Calculated properties

Task: estimate the PBEsol+DMFT result for tetragonal W3MoCu2Al10 (P4/mmm) (ε_biax = +0.5% in the (001) plane).
Answer: coefficient of the T-linear term in the electronic heat capacity 4.53 mJ/(mol K²)

Q: What does PBEsol+DMFT give for hexagonal Mo6Ge2P (P-62m)?
A: The coefficient of the T-linear term in the electronic heat capacity is 18.558 mJ/(mol K²).

Task: estimate the PBEsol+DMFT result for monoclinic HfZrV10 (C2/m).
Answer: coefficient of the T-linear term in the electronic heat capacity 75.79 mJ/(mol K²)

Q: What does PBEsol+DMFT give for orthorhombic TiIr2 (Cmmm)?
A: The coefficient of the T-linear term in the electronic heat capacity is 4.344 mJ/(mol K²).

Q: What does PBEsol+DMFT give for tetragonal Ta4OsFe3 (P4/mmm)?
A: The coefficient of the T-linear term in the electronic heat capacity is 85.52 mJ/(mol K²).

Q: What does PBEsol+DMFT give for hexagonal Li3Ru (P63/mmc)?
A: The coefficient of the T-linear term in the electronic heat capacity is 14.020 mJ/(mol K²).

Task: estimate the PBEsol+DMFT result for tetragonal Rh2Cu3 (I4/mmm) (at 16 GPa).
Answer: coefficient of the T-linear term in the electronic heat capacity 25.390 mJ/(mol K²)

Q: What does PBEsol+DMFT give for tetragonal MgPt4PdSb (P4/mmm) (ε_biax = -0.75% in the (001) plane)?
A: The coefficient of the T-linear term in the electronic heat capacity is 5.187 mJ/(mol K²).

Task: estimate the PBEsol+DMFT result for tetragonal La2Pd3ZnSb4 (P-4m2).
Answer: coefficient of the T-linear term in the electronic heat capacity 9.43 mJ/(mol K²)

Q: What does PBEsol+DMFT give for tetragonal Rh2ZnIn (P4/mmm)?
A: The coefficient of the T-linear term in the electronic heat capacity is 3.504 mJ/(mol K²).

Task: estimate the PBEsol+DMFT result for hexagonal Ta4TiVN6 (P-6).
Answer: coefficient of the T-linear term in the electronic heat capacity 5.88 mJ/(mol K²)

Task: estimate the PBEsol+DMFT result for orthorhombic Zr3NiO (Cmcm) (ε_biax = -1% in the (001) plane).
Answer: coefficient of the T-linear term in the electronic heat capacity 8.310 mJ/(mol K²)

Q: What does PBEsol+DMFT give for Co7Pb (I4/mmm)?
A: The coefficient of the T-linear term in the electronic heat capacity is 106.56 mJ/(mol K²).

Task: estimate the PBEsol+DMFT result for rhombohedral MgNi2TaO6 (R3).
Answer: coefficient of the T-linear term in the electronic heat capacity 78.83 mJ/(mol K²)

Q: What does PBEsol+DMFT give for YCo2Al2 (I4/mmm)?
A: The coefficient of the T-linear term in the electronic heat capacity is 14.505 mJ/(mol K²).

Q: What does PBEsol+DMFT give for the (100) surface of NiSe (P42/mnm) (9.6 Å film)?
A: The coefficient of the T-linear term in the electronic heat capacity is 7.104 mJ/(mol K²).

Q: What does PBEsol+DMFT give for CaFeC (P4/nmm)?
A: The coefficient of the T-linear term in the electronic heat capacity is 3.957 mJ/(mol K²).

Task: estimate the PBEsol+DMFT result for RuIrO4 (Cmmm) (+1% uniaxial strain along [010]).
Answer: coefficient of the T-linear term in the electronic heat capacity 11.640 mJ/(mol K²)

Task: estimate the PBEsol+DMFT result for monoclinic CrPd2O6 (C2/m).
Answer: coefficient of the T-linear term in the electronic heat capacity 65.907 mJ/(mol K²)

Task: estimate the PBEsol+DMFT result for orthorhombic NbMo2 (Fmmm).
Answer: coefficient of the T-linear term in the electronic heat capacity 4.050 mJ/(mol K²)

Task: estimate the PBEsol+DMFT result for the (10-10) surface plane of hexagonal Sr6RhSb2 (P-62m) (7.5 Å slab).
Answer: coefficient of the T-linear term in the electronic heat capacity 14.184 mJ/(mol K²)

Task: estimate the PBEsol+DMFT result for TiW (P4/mmm).
Answer: coefficient of the T-linear term in the electronic heat capacity 9.584 mJ/(mol K²)

Q: What does PBEsol+DMFT give for Cu3Au-type Ni3Sn?
A: The coefficient of the T-linear term in the electronic heat capacity is 9.136 mJ/(mol K²).
Experiment gives Ni3Sn (P63/mmc) a Sommerfeld coefficient of 9 mJ/(mol K²) (from the heat capacity, on a polycrystal).

Task: estimate the PBEsol+DMFT result for cubic molybdenum (Mo) (Im-3m) (ε_biax = -1.5% in the (111) plane).
Answer: coefficient of the T-linear term in the electronic heat capacity 1.536 mJ/(mol K²)
Measurements on unstrained Mo (Im-3m) find a Sommerfeld coefficient of 1.83 mJ/(mol K²) (natural isotopic composition).